With PBEsol, we obtain for Mg2Pb3Se2Te3 [#44] a volume of 28.5 A^3/atom. Calculations on vacancy-ordered double perovskite Cs2GeCl6 with r²SCAN yield an E_form of -1.65 eV atom⁻¹. Experiment gives it a formation enthalpy of -1451 kJ/mol, or -1.671 eV/atom (single crystal, 298 K). Calculations on AgInSe2 [R-3m] (+1.5% biaxial strain in the (11-20) plane) with r2SCAN+D4 yield a volume of 22.6 A^3/atom. As measured, unstrained AgInSe2 (I-42d) has a volume of 27.00 Å³/atom (diffraction). With r²SCAN, we obtain for BaPt5Si2 [Immm] a real part of the dielectric function at 633 nm of -2.8 and an Im(ε) at 633 nm of 19. With r²SCAN, we obtain for eta-carbide Co6W6C a single-crystal elastic constant C11 of 480 GPa, a single-crystal elastic constant C12 of 199 GPa and a single-crystal elastic constant C44 of 105 GPa. With r2SCAN+rVV10, we obtain for CuSO4 [#11] a hull distance of 103 meV per atom, a crystal binding energy relative to isolated atoms of 4.26 eV atom⁻¹ and a density of 3.61 g/cm³. In the lab, CuSO4 (Pnma) shows a cohesive energy of 2385.2 kJ/mol (298.15 K, atomisation enthalpy at 298 K). In the lab, CuSO4 (chalcocyanite, Pnma) shows a density of 3.89 g/cm³ (calculated from the cell, X-ray cell). With Boltzmann equation in r2SCAN+rVV10, we obtain for AlSr3O4F [#140] (temperature: 300) an orientation-averaged phonon thermal conductivity at room temperature from r²SCAN Boltzmann transport calculations of 2.34 W m-1 K-1, a worst-direction phonon thermal conductivity kph at room temperature (Boltzmann transport, r2SCAN) of 2.26 W m-1 K-1, a κL,max/κL,min at room temperature (r2SCAN, BTE) of 1.05, a r2SCAN BTE mode-averaged phonon linewidth normalized by frequency at room temperature of 4.40 % and a proportion of κL due to wave-like phonon tunnelling at room temperature (Boltzmann equation, r2SCAN) of 19.90 %. With r2SCAN+D3(BJ), we obtain for Hg2SO4 [#13] (biaxially strained by -1.2% in the (001) plane) a unit cell dimension a of 6.260 Å, a lattice constant b of 4.341 Å, a c of 8.500 Å, a density of 7.160 g/cm³, an avg. NN distance rNN of 1.683 Å and a d_min(Hg–first shell) of 2.200 Å. In the lab, Hg2SO4 (P2/c) shows a = 6.277, b = 4.429, c = 8.36 Å (single crystal, 295 K, single-crystal X-ray diffraction, on the paper's own axes). Calculations on conduction electrons in silver indium gallium oxide (Ag2InGaO4) [#164] with r2SCAN + spin-orbit coupling (remark: The undoped crystal's own electrons and holes change the coefficient by 10 μV/K or more up to 10¹⁸ per cm³ at 900 K, and the second set's often at heavier doping and lower temperature too. Those values hang on the gap, and on giving electrons and holes the same relaxation time. r2SCAN usually makes a gap too narrow. HSE06 gives these bands a gap of 1.74 eV) yield a thermopower at 600 K for a doping level of 1e+18 cm⁻³ of -442 uV/K, a thermopower at 600 K for a doping level of 1e+19 cm⁻³ of -250 uV/K and a thermopower at 600 K for a doping level of 1e+20 cm⁻³ of -94 uV/K. With r2SCAN+rVV10, we obtain for monolayer WSi2N4 on Pt(110) an energy per unit area to separate the interface into unrelaxed slabs of 0.753 J/m^2, a vertical separation dz at the interface of 2.38 Å, a WF of the contact of 5.35 eV and a vacuum level shift on adding the 2D layer of -1.45 eV. With r2SCAN shifted to the HSE06 gap, we obtain for sodium cadmium zirconium sulfide (Na2CdZrS4) [#10] a static refractive index n(0) of 2.48, an ε∞ of 6.15, a real refractive index (589 nm) of 2.72, a birefringence Δn at long wavelengths of 0.238, an optical birefringence at 589 nm of 0.374 and a photon energy at which the direct absorption coefficient reaches 1 μm⁻¹ of 1.90 eV. With r²SCAN, we obtain for nickel iridium germanide (Ni8Ir2Ge) [#12] a shortest Ni–Ir distance of 2.48 Å, a smallest nickel–nickel separation d_min of 2.48 Å and a shortest Ni–Ge distance of 2.49 Å. Calculations on Mn5Fe [Cmmm] with r²SCAN yield a bulk elastic modulus of 81 GPa. With r2SCAN+rVV10, we obtain for La4CBiTe [#63] a density of states at the Fermi energy of 0.59 per eV per atom. With r²SCAN, we obtain for calcium nickel antimonide (CaNi2Sb) [#166] a density of states at the Fermi energy of 0.56 per eV per atom. With r2SCAN+rVV10 shifted to the HSE06 gap, we obtain for C10H8Cl2Cu2N2 [#2] a calculated optical absorption onset relative to Eg of 0.60 eV, a photon energy at which the direct absorption coefficient reaches 10 μm⁻¹ of 3.19 eV, a coefficient of direct absorption for 589 nm light of 0.00 per μm and a photovoltaic efficiency limit of a 0.5 μm film from direct optical transitions of 5.6 %. Calculations on CaS2O3·6H2O [#2] with r2SCAN + spin-orbit coupling yield a hole-band spin splitting of 0.00 meV, a valence-band spin-splitting strength αv of 0.00 eV Å, a SOC-induced conduction-band spin splitting of 0.00 meV and a spin-splitting parameter α of the conduction band of 0.00 eV Å. Calculations on nickel indium antimonide (Ni9InSb2) [#123] with r²SCAN yield a density of states at the Fermi energy of 0.36 per eV per atom. With r²SCAN, we obtain for intermetallic BaSr2CaPt [#123] a Fermi-level DOS projected onto Ba 5d orbitals (per eV per Ba atom) of 0.73, a Fermi-level DOS projected onto Sr 4d orbitals (per eV per Sr atom) of 0.52, a Fermi-level DOS projected onto Ca 3d orbitals (per eV per Ca atom) of 0.61 and a Fermi-level DOS projected onto Pt 5d orbitals (per eV per Pt atom) of 0.054. Calculations on barium tin oxide (BaSn2O3) [#63] with r²SCAN yield a gravimetric heat capacity at constant volume (298 K) of 0.306 J/(g K). Calculations on La4GeSb2Te [#10] with r2SCAN+rVV10 yield a density of states at the Fermi energy of 0.14 per eV per atom. With r2SCAN+rVV10, we obtain for palladium gold fluoride (PdAuF6) [#2] (300 K) a median vg (heat carriers, lowest-κ direction) of 1.3 km/s and a median relaxation time of heat-carrying phonons along the lowest-κ direction of 5.3 ps. With r2SCAN+rVV10, we obtain for LiNaB2N2H10 [#2] a single-crystal elastic constant C45 of -2.2 GPa, a single-crystal elastic constant C46 of -1.2 GPa and a single-crystal elastic constant C56 of -2.2 GPa. With r²SCAN, we obtain for the (310) surface of nickel cobalt chromium sulfide (NiCoCr4S8) [#216] (terminated by half a layer of Cr2S4 over 2 S) a surface formation energy of 0.97 J/m^2.